Simulation summary

Within DFT (r2SCAN), skutterudite Fe₄BaSb₁₂ is found to have an electrons per atom (filled shells, Ba 5p) of 6.0, a band centre from the Fermi level (filled shells, Ba 5p) of -13.92 eV, an electrons per atom (filled shells, Fe 3d) of 7.0, a band centre from the Fermi level (filled shells, Fe 3d) of -1.75 eV, an electrons per atom (filled shells, Sb 5s) of 1.7 and a band centre from the Fermi level (filled shells, Sb 5s) of -9.37 eV. GaNaSiS₄ (Cmcm) was studied in DFT (r2SCAN), where its quadrupole coupling size (Ga) equals 8.44 MHz, its highest NQR line (Ga) equals 4.22 MHz, its field gradient Vzz (Si) equals 0.50 ×10²¹ V/m² and its field gradient's asymmetry (Si) equals 0.18. Li2InSn (Pmmn) was studied in DFT (r2SCAN), where its mean Bader charge (Li) equals 0.86 e, its mean Bader charge (In) equals -0.56 e and its mean Bader charge (Sn) equals -1.17 e. ZnTa (P4/mmm) was studied in hybrid DFT (HSE06), where its density of states within about 0.2 eV of the Fermi level equals 0.324 states/eV per atom, its mean Fermi velocity equals 8.205 10⁵ m/s, its shear modulus (Hill average) equals 81.51 GPa, its Young's modulus (Hill average) equals 209.3 GPa, its elastic constant C11 equals 322.3 GPa and its elastic constant C12 equals 72.01 GPa. Au₄PtLa (R3m) was studied in DFT (r2SCAN), where its bulk modulus equals 134 GPa. S on the Cd site in CdHg₃S₄ (I4̄2m) (under the most favorable growth conditions for the defect) was studied in r2SCAN+rVV10 with HSE06 band edges (remark: further charges may be stable), where its formation energy with Fermi level in mid gap equals 1.36 eV. Within a hybrid's calculation of manganese's light (HSE06 ΔSCF on r2SCAN+U's structure, scaled to measurement), olivine-type GaYCaO₄ (Pnma) is found to have an energy of Mn²⁺'s emission of 1.751 eV. Within hybrid DFT (HSE06), F vacancy in CsSi(P2O7)F (P21) is found to have a transition level above valence band (+1/0) of 5.02 eV, a transition level below conduction band (+1/0) of 2.25 eV, a transition level above valence band (0/-1) of 5.53 eV and a transition level below conduction band (0/-1) of 1.74 eV.